Formula & Space group & experimental value & Method & Result \\
\hline
HfNi9Al2 & P4/mmm & - & r2SCAN & shear modulus 98.8 GPa; Young's modulus 255 GPa; Poisson ratio 0.29; density 9.15 g/cm³; hydrostatic bulk modulus 201 GPa; universal anisotropy index 0.82 \\
SrMgIn3 & I-4m2 & - & r2SCAN & shear modulus 28.0 GPa; Young's modulus 68.7 GPa; Poisson ratio 0.23; density 5.43 g/cm³; hydrostatic bulk modulus 42.1 GPa; universal anisotropy index 0.10 \\
Nd2Ir3Ge5 & Ibam & - & r2SCAN & shear modulus 65.6 GPa; Young's modulus 172 GPa; Poisson ratio 0.31; density 11 g/cm³; hydrostatic bulk modulus 147 GPa; universal anisotropy index 0.19 \\
CaWN3 & C2/m & - & r2SCAN & shear modulus 43.3 GPa; Young's modulus 116 GPa; Poisson ratio 0.34; density 6.10 g/cm³; hydrostatic bulk modulus 124 GPa; universal anisotropy index 0.98 \\
YBiSe3 & R3m & - & r2SCAN+rVV10 & shear modulus 20.5 GPa; Young's modulus 51.3 GPa; Poisson ratio 0.25; density 6.22 g/cm³; hydrostatic bulk modulus 32.3 GPa; universal anisotropy index 1.2 \\
Zr3Fe4Ge4 & Immm & - & r2SCAN & shear modulus 74 GPa; Young's modulus 189 GPa \\
ZrIrSi2 & Cmcm & - & r2SCAN & shear modulus 47.5 GPa; Young's modulus 131 GPa; Poisson ratio 0.38; density 8.72 g/cm³; hydrostatic bulk modulus 169 GPa; universal anisotropy index 0.97 \\
C15 HfW2 & Fd-3m & - & r2SCAN & shear modulus 103 GPa; Young's modulus 268 GPa \\
YScCF2 & P3m1 & - & r2SCAN & shear modulus 71.5 GPa; Young's modulus 180 GPa; Poisson ratio 0.26; density 4.59 g/cm³; hydrostatic bulk modulus 122 GPa; universal anisotropy index 0.84 \\
Mg2HfSn & P4/mmm & - & r2SCAN & shear modulus 51.6 GPa; Young's modulus 126 GPa; Poisson ratio 0.22; density 6.87 g/cm³; hydrostatic bulk modulus 76.0 GPa; universal anisotropy index 0.13 \\
chalcopyrite LiGaTe2 & - & - & r2SCAN+rVV10 & shear modulus 14 GPa; Young's modulus 37 GPa \\
HfZr & P-6m2 & - & r2SCAN & shear modulus 53 GPa; Young's modulus 135 GPa \\
M2-phase VO2 & - & density 4.05 g/cm³ (VO2(B)); VO2 (C2/m): bulk modulus 129.1 GPa (nanostructure, X-ray diffraction in a diamond anvil cell) & r2SCAN+U & shear modulus 101 GPa; Young's modulus 262 GPa; Poisson ratio 0.30; density 4.65 g/cm³; hydrostatic bulk modulus 212 GPa; universal anisotropy index 0.54 \\
Na3Ge3SbSi2O14 & P321 & - & r2SCAN & shear modulus 43 GPa; Young's modulus 109 GPa \\
Sc2AgS & Cmcm & - & r2SCAN & shear modulus 34.8 GPa; Young's modulus 92.9 GPa; Poisson ratio 0.33; density 4.94 g/cm³; hydrostatic bulk modulus 93.6 GPa \\
SrZn2Ge2 & I4/mmm & - & r2SCAN & shear modulus 22.5 GPa; Young's modulus 60.2 GPa; Poisson ratio 0.34; density 5.89 g/cm³; hydrostatic bulk modulus 60.7 GPa; universal anisotropy index 0.97 \\